Calculated properties

Calculations on C24H26N4Ni2O16 (P-1) with r2SCAN+rVV10 shifted to the HSE06 gap yield a n(589 nm) at 51° from the a axis of 1.57, a refractive index at 589 nm nearly normal to the ab plane of 1.85 and a refractive index at 589 nm in a direction 32° from the b axis of 1.94.

Calculations on V2Pd8Al (C2/m) with r2SCAN yield a V 3d partial density of states at the Fermi level per eV per V atom of 1.78, a Pd 4d partial density of states at the Fermi level per eV per Pd atom of 0.40 and an Al 3p partial density of states at the Fermi level per eV per Al atom of 0.31.

With r2SCAN, we obtain for germanium on the aluminum site (Ge_Al) in Heusler NbRu2Al (1 out of 8) a substitutional energy of 1.27 eV.

With r2SCAN+U, we obtain for TlPb2NpBr8 (P2/m) an E_hull of 47 meV/atom and a density of 5.39 g cm⁻³.

With r2SCAN, we obtain for YBO2Te (Cmc2_1) a bulk modulus K of 44 GPa.

Calculations on wurtz-stannite AgCd2GaS4(100) surface (top layer S, then 2 Cd, from the bulk band edges) with HSE06 yield a surface EA of 4.34 eV.

Calculations on Ca2SiN2 (Cmce) with r2SCAN yield an imaginary dielectric function ε2 (interband only) at 0.5 eV of 11, an imaginary dielectric function ε2 (interband only) at 0.75 eV of 2.7, an imaginary dielectric function ε2 (interband only) at 1 eV of 0.93, an imaginary dielectric function ε2 (interband only) at 1.25 eV of 0.48, an imaginary dielectric function ε2 (interband only) at 1.5 eV of 0.51 and an imaginary dielectric function ε2 (interband only) at 2 eV of 0.94.

With r2SCAN, we obtain for GaP3O9 (P21/c) a conduction-band Fröhlich electron–phonon coupling constant of 2.32, a stabilisation energy of the electron polaron of 186 meV, an electron polaron mass of 0.88 mₑ and an average LO phonon energy of 78 meV.

Calculations on Sr2MnTaO6 (C2/m) with r2SCAN+U shifted to the HSE06 gap yield a calculated E_onset − Eg of 0.02 eV, a direct optical absorption onset E_onset at 10 μm⁻¹ of 3.16 eV, an absorption coefficient at 589 nm from direct transitions of 0.00 per μm and an ideal solar cell efficiency for a 0.5 μm thick absorber with direct absorption only of 10.2 %.

With r2SCAN, we obtain for RbLaF4 (Pnma) a single-crystal elastic constant C11 of 98.1 GPa, a single-crystal elastic constant C12 of 48.0 GPa, a single-crystal elastic constant C13 of 44.8 GPa, a single-crystal elastic constant C22 of 120 GPa, a single-crystal elastic constant C23 of 34.1 GPa and a single-crystal elastic constant C33 of 74.7 GPa.

With r2SCAN, we obtain for beta-NaFeO2-type magnesium silicon nitride a mass-specific heat capacity at 300 K of 0.760 J/(g K).

Calculations on HfTa8Nb2 (C2/m) with r2SCAN yield an imaginary dielectric function ε2 (interband only) at 3 eV of 15 and an imaginary dielectric function ε2 (interband only) at 5 eV of 18.

Calculations on Ti2Ir2Cu2GaAl (P-4m2) with r2SCAN yield a volume-specific absorption cross-section σ_abs/V of a small sphere in H₂O (400–700 nm) of 12 μm²/μm³ and a volume-specific absorption cross-section σ_abs/V of a small sphere in H₂O (700–1350 nm) of 3.7 μm²/μm³.

Calculations on BaTeF6 (Fdd2) with r2SCAN yield a conduction-band effective mass of 4.80 mₑ.

With r2SCAN, we obtain for MnCu4Au5 (P4/mmm) a density of 14.4 g cm⁻³.

With r2SCAN, we obtain for KYS2 (R-3m) a volume per atom of 25.9 Å^3/atom. In experiments on it, the volume is 25.54 Å³/atom (293 K, diffraction).

Calculations on a P6_322 Ni3N(0001)/F-43m CdS(111)A stack with r2SCAN+rVV10 with HSE06 band edges (remark: this method failed a lab check: a barrier's change between two metals on one substrate) yield an n-type barrier height of 1.02 eV and a p-type barrier height of 1.09 eV.

Calculations on Li4GeS4 (Pnma) with r2SCAN yield a band gap pressure coefficient of -33.1 meV/GPa, a calculated slope of Eg versus the natural logarithm of volume of 1.15 eV, a calculated direct band gap deformation potential ∂Eg,dir/∂ln V of 1.54 eV and a K of 34.8 GPa.

With r2SCAN, we obtain for RuAsP (Pmn2_1) (at 600 kelvin) a frequency at 50% cumulative lattice thermal conductivity for 100 nm grains of 128 cm^-1 and a frequency at 90% cumulative lattice thermal conductivity for 100 nm grains of 229 cm^-1.

Calculations on Mg3In7 (C2/m) with r2SCAN yield an average Bader volume of Mg of 8.5 Å3 and an average Bader volume of In of 30.6 Å3.

Calculations on the calcium–beryllium complex (Ca_Ga–Be_Ga) in wurtzite gallium(III) nitride with HSE06 yield a pair binding energy (energy released on pairing) for Fermi level in the middle of the gap of -0.35 eV, a pair binding energy (energy released on pairing) for Fermi level at the conduction band minimum of -0.35 eV and a pair binding energy (energy released on pairing) for neutral pair from neutral constituents of 0.98 eV.

With r2SCAN, we obtain for La2Sc2Ga2O (I4/mmm) a La 5d partial density of states at the Fermi level per eV per La atom of 0.63, a La 4f partial density of states at the Fermi level per eV per La atom of 0.057, a Sc 3d partial density of states at the Fermi level per eV per Sc atom of 0.14, a Ga 4s partial density of states at the Fermi level per eV per Ga atom of 0.012, a Ga 4p partial density of states at the Fermi level per eV per Ga atom of 0.24 and an O 2p partial density of states at the Fermi level per eV per O atom of 0.017.

Calculations on Ru3CuAl2(11-20) surface (P-3m1) (6.3 Å thin film) with PBEsol yield a near-Fermi-level density of states (DOS, window half-width ≈ 0.2 eV) of 1.341 states/eV per atom.

Calculations on Cu2PS4 (I-42m) with r2SCAN yield a volume per atom of 19.5 Å^3/atom.

Calculations on R-3m RbLuS2(10-14) on top of F-43m BeS(110) with r2SCAN+rVV10 yield a work per unit area to separate the interface into two free surfaces of 0.46 J/m^2, a shortest film–substrate distance of 2.13 Å and an interface dipole barrier of -1.18 eV.

With r2SCAN, we obtain for Zr2Ru3PdSi3(010) surface (Amm2) (16.3 Å thin film) a near-Fermi-level density of states (DOS, window half-width ≈ 0.2 eV) of 0.517 states/eV per atom.

With r2SCAN, we obtain for CuAuSi (Fmmm) an electronic DOS at the Fermi energy of 0.15 per eV per atom.

Calculations on Sc3SeS2 (P-3m1) with r2SCAN yield a bulk modulus K of 100 GPa.

With r2SCAN+rVV10, we obtain for CrGeSe3 (R-3) a Cr root mean square displacement (1D RMSD) at 298 K of 0.091 Å, a Ge root mean square displacement (1D RMSD) at 298 K of 0.097 Å and a Se root mean square displacement (1D RMSD) at 298 K of 0.096 Å.

With r2SCAN, we obtain for the 193Ir Mössbauer spectrum of VCo5Ir6 (Immm) a site-averaged isomer shift δIS (rel. to Ir metal) of 0.79 mm/s.

Calculations on a-Ga28Ge14Te58 with r2SCAN (remark: a learned potential made the glass) yield a total dielectric constant (electronic + ionic) of 16.7.

With r2SCAN, we obtain for CuPt-ordered Ga2AsP (at 600 kelvin) a phonon frequency below which 50% of the heat is carried of 58 cm^-1 and a phonon frequency below which 90% of the heat is carried of 119 cm^-1.